DFT results

- Heusler NbCo2Al [Fm-3m], +4.5% shear strain between [001] and [110]: TM electronic density of states near the Fermi level (within about 0.2 eV) 0.248 states/eV per atom, avg. Fermi velocity vF 3.880 10⁵ m/s, spin polarization near the Fermi level 99.47 %, largest single-site spin moment (m_max) 1.061 Bohr magnetons, energy relative to the unstrained structure 11.15 meV/atom, shear stress 6.147 GPa [measured: unstrained NbCo2Al (Fm-3m): ordered moment = 0.67 μB (for Co)]
- intermetallic Ni3Cu5 [P4mm, #99], -1% [110] uniaxial strain: LDA electronic density of states near the Fermi level (within about 0.2 eV) 0.905 states/eV per atom
- Au5Cu [P-62m], (10-10) surface, 8.5 Å film: HSEsol (remark: doubtful) electronic density of states near the Fermi level (within about 0.2 eV) 0.222 states/eV per atom
- intermetallic Ca6PtAg [Amm2, #38], +0.75% [010] uniaxial strain: PBEsol electronic density of states near the Fermi level (within about 0.2 eV) 0.780 states/eV per atom, energy relative to the unstrained structure 0.120 meV/atom, uniaxial tensile stress (negative in compression) 0.189 GPa
- Zr2Ru3PdSi3 [Amm2]: r2SCAN-L electronic density of states near the Fermi level (within about 0.2 eV) 0.677 states/eV per atom
- TiRh2Al [I4/mmm]: r2SCAN+SOC electronic density of states near the Fermi level (within about 0.2 eV) 0.332 states/eV per atom, avg. Fermi velocity vF 5.333 10⁵ m/s
- calcium germanide (CaGe) [Cmcm, #63]: WC electronic density of states near the Fermi level (within about 0.2 eV) 0.448 states/eV per atom
- TiNiGe [P-62m], at 20 GPa: LDA electronic density of states near the Fermi level (within about 0.2 eV) 0.630 states/eV per atom
- tantalum tungsten molybdenum arsenide (TaWMo2As4) [Amm2, #38]: LDA electronic density of states near the Fermi level (within about 0.2 eV) 0.402 states/eV per atom
- intermetallic SrCaPdGa [Amm2, #38]: r2SCAN electronic density of states near the Fermi level (within about 0.2 eV) 0.560 states/eV per atom, avg. Fermi velocity vF 4.949 10⁵ m/s
- YCu2Zn3 [P6/mmm]: HSE06 electronic density of states near the Fermi level (within about 0.2 eV) 0.370 states/eV per atom
- Nb4HgAlC2 [P-6m2]: BLYP electronic density of states near the Fermi level (within about 0.2 eV) 0.407 states/eV per atom